Computed values

Q: What does HSE06 give for TlTcBr6 in C2/m, #12?
A: The theoretical least direct gap is 0.62 eV.

Q: What does HSE06 give for GaAlTe3 in Cc, #9?
A: The theoretical least direct gap is 1.84 eV and the theoretical band gap with spin-orbit coupling is 1.46 eV.

Q: What does r²SCAN+rVV10 give for Tm2TeS2 in Pnma (no spin) (remark: 4f levels left out)?
A: The theoretical least direct gap is 0.31 eV.

Q: What does HSE06 give for C11H15ClN4O2 in P-1, #2?
A: The theoretical least direct gap is 3.10 eV and the theoretical band gap with spin-orbit coupling is 3.09 eV.

Q: What does B3LYP give for scheelite SrWO4?
A: The theoretical least direct gap is 6.36 eV.

Q: What does HSE06 give for SrSiP2 in I-42d, #122?
A: The theoretical least direct gap is 1.92 eV and the theoretical band gap with spin-orbit coupling is 1.91 eV.

Q: What does HSE06 give for LiBaLaTe3 in Cmcm?
A: The theoretical least direct gap is 1.94 eV, the theoretical band gap with spin-orbit coupling is 1.47 eV and the theoretical least direct gap with spin-orbit coupling is 1.80 eV.

Task: estimate the r²SCAN+rVV10 result for Rb2Pr2PaSe6 in C2/m, #12 (remark: 4f levels left out).
Answer: theoretical least direct gap 0.72 eV and theoretical band gap with spin-orbit coupling 0.60 eV

Q: What does HSE06 give for Sn4Te3S in Pmn21, #31?
A: The theoretical least direct gap is 0.59 eV, the theoretical band gap with spin-orbit coupling is 0.39 eV, the density is 5.85 g/cm³ and the energy above competing phases is 44 meV/atom.

Q: What does r²SCAN+rVV10 give for LiBaCeSe3 in Cmcm, #63?
A: The theoretical least direct gap is 0.64 eV.

Q: What does HSE06 give for PbPa2Se6 in P-31m, #162?
A: The theoretical least direct gap is 1.46 eV, the theoretical band gap with spin-orbit coupling is 1.04 eV and the theoretical least direct gap with spin-orbit coupling is 1.25 eV.

Task: estimate the HSE06 result for Nd2H2I3Br in P3m1, #156 (remark: 4f levels left out).
Answer: theoretical least direct gap 4.03 eV, theoretical band gap with spin-orbit coupling 3.66 eV and theoretical least direct gap with spin-orbit coupling 3.87 eV

Q: What does GW (G₀W₀@r²SCAN) give for CsNiPO4·6H2O in F-43m?
A: The theoretical least direct gap is 7.07 eV, the theoretical band gap with spin-orbit coupling is 7.00 eV, the distance between the two spins' valence tops is 0.46 eV, the distance between the two spins' conduction bottoms is 0.04 eV, the quasiparticle weight at valence top is 0.75 and the quasiparticle weight at conduction bottom is 0.88.

Task: estimate the r2SCAN result for RbLi6OsO6 in R-3m, #166.
Answer: theoretical least direct gap 1.91 eV and theoretical band gap with spin-orbit coupling 1.58 eV

Q: What does r²SCAN+U+rVV10 give for C4H8CrO5 in C2/c, #15?
A: The theoretical least direct gap is 3.00 eV.

Q: What does HSE06 give for Al2GeS in I-42d, #122?
A: The theoretical least direct gap is 2.14 eV.

When CsCeCdSe3 (Cmcm) is measured, the band gap is 2.4 eV (orthorhombic).
Q: What does LAK give for CsCeCdSe3 in Cmcm, #63 (on the r2SCAN+rVV10 structure)?
A: The theoretical least direct gap is 0.73 eV.

Q: What does HSE06 give for BaCaBiI in R-3m, #166?
A: The theoretical least direct gap is 2.43 eV, the theoretical band gap with spin-orbit coupling is 1.83 eV and the theoretical least direct gap with spin-orbit coupling is 1.99 eV.

Task: estimate the HSE06 result for Pb3Si2O7 in R-3c, #167.
Answer: theoretical least direct gap 3.71 eV, theoretical band gap with spin-orbit coupling 3.66 eV and theoretical least direct gap with spin-orbit coupling 3.66 eV

Task: estimate the HSE06 result for Mg4O3(OH)2 in P-3m1.
Answer: theoretical least direct gap 6.23 eV

Task: estimate the HSE06 result for Rb2MnIr3O12 in R-3m, #166.
Answer: theoretical least direct gap 1.03 eV

Task: estimate the GW (G₀W₀@r²SCAN) result for VO3 in C2/m, #12.
Answer: theoretical least direct gap 3.33 eV, quasiparticle weight at valence top 0.73 and quasiparticle weight at conduction bottom 0.72

Q: What does HSE06 give for CaHfO3 in R-3c, #167?
A: The theoretical least direct gap is 5.86 eV, the theoretical band gap with spin-orbit coupling is 5.82 eV and the theoretical least direct gap with spin-orbit coupling is 5.82 eV.

Q: What does HSE06 give for K3ErCl6 in P21/c, #14 (remark: 4f levels left out)?
A: The theoretical least direct gap is 6.70 eV.

Experimentally, LiBO2 (P21/c) has an optical gap of 7.56 eV (vacuum-UV transmission cutoff).
Q: What does r²SCAN0 give for LiBO2 in P21/c, #14?
A: The theoretical least direct gap is 8.64 eV.

Q: What does HSE06 give for CaPtF6 in R-3, #148?
A: The theoretical least direct gap is 4.97 eV.

Q: What does HSE06 give for K3HBrCl in P21/m?
A: The theoretical least direct gap is 4.88 eV and the theoretical band gap with spin-orbit coupling is 4.75 eV.

Q: What does HSE06 give for LiAc2IrO6 in R-3?
A: The theoretical least direct gap is 1.35 eV.

Task: estimate the HSE06 result for RbAs2F7 in P1, #1.
Answer: theoretical least direct gap 6.48 eV and theoretical band gap with spin-orbit coupling 6.46 eV

Task: estimate the HSE06 result for TlBe2F5 in C2/c, #15.
Answer: theoretical least direct gap 6.81 eV, theoretical band gap with spin-orbit coupling 5.76 eV and theoretical least direct gap with spin-orbit coupling 6.43 eV

Task: estimate the r²SCAN+rVV10 result for Cs2K5O2Br3 in I4/mmm.
Answer: theoretical least direct gap 1.53 eV

Q: What does HSE06 give for Y2O2Se in P-3m1, #164?
A: The theoretical least direct gap is 3.40 eV, the theoretical band gap with spin-orbit coupling is 3.04 eV and the theoretical least direct gap with spin-orbit coupling is 3.26 eV.